DFT results

La4SiTe2Se (space group P2/m) by HSE → calculated bandgap 0.00 eV
AlNbO4 (space group F-43m, #216) by GW (G₀W₀@HSE06) → calculated bandgap 7.72 eV
Mg2TiO4 (space group Pbam) by r²SCAN → calculated bandgap 3.01 eV
Y2Rh3Ir (space group R-3m) by r²SCAN → calculated bandgap 0.00 eV
Hf6NO (space group R-3, #148) by TM → calculated bandgap 0.00 eV
C3Mo2Ta (space group P-62m, #189) by r²SCAN → calculated bandgap 0.00 eV
HfNY2 (space group Immm, #71) by WC → calculated bandgap 0.00 eV
IO6ScSr (space group P312, #149) by HSE → calculated bandgap 4.40 eV
BaO4Pb3 (space group P-62c, #190) by HSE → calculated bandgap 2.92 eV
AlInSe3 (space group Cmc21, #36), (010) biaxial strain, ε = +3% by DD-RSH-CAM → calculated bandgap 1.99 eV
ClTe2Tl5 (space group I4/mcm, #140) by HSE → calculated bandgap 0.22 eV
Al4CoGd2Ge2(001) surface (space group I4/mmm, #139), film thickness 9.7 Å by HSE → calculated bandgap 0.00 eV
Cu2O4ScY (space group P-3m1, #164), in the ScCu2InO4 lattice by DD-RSH-CAM → calculated bandgap 4.76 eV
CaI2 (space group Pnma) by HSE → calculated bandgap 4.82 eV; vs experimental value: CaI2 (P-3m1): band gap = 6.0 eV
ordered MgS0.2Se0.8 (space group Immm, #71), at 6 GPa by r²SCAN → calculated bandgap 2.60 eV
Cl3Cr (space group C2/m, #12), at the r2SCAN+U+rVV10 geometry by r2SCANh → calculated bandgap 3.50 eV; vs experimental value: optical gap = 3.1 eV (monoclinic layered, optical transmission)
Cl6MnNa2Pb (space group R3, #146) by HSE → calculated bandgap 4.80 eV
Y5SiSe4 (space group I4/m), (100) surface, 4.5 Å film by HSE → calculated bandgap 0.00 eV
Co2GaNb2P (space group I-42d, #122) by GGA-PBEsol → calculated bandgap 0.60 eV
high-temperature hexagonal Al2BaO4, (0001) biaxial strain, ε = +2.4% by GGA-PBEsol → calculated bandgap 3.69 eV; vs experimental value: Al2BaO4 (P63): optical gap = 6.5 eV (roughly, at 10 K, by ultraviolet excitation spectroscopy, on a powder)
CuLaMnP2 (space group I-4m2, #119) by r²SCAN → calculated bandgap 0.00 eV
MnO8RbW2 (space group C2/m, #12) by HSE → calculated bandgap 3.47 eV
CaIn4S8Sn (space group R3m, #160) by r2SCAN+rVV10 → calculated bandgap 0.00 eV
SeO3 (space group P-421c), at 6 GPa by HSE06+D3(BJ) → calculated bandgap 4.22 eV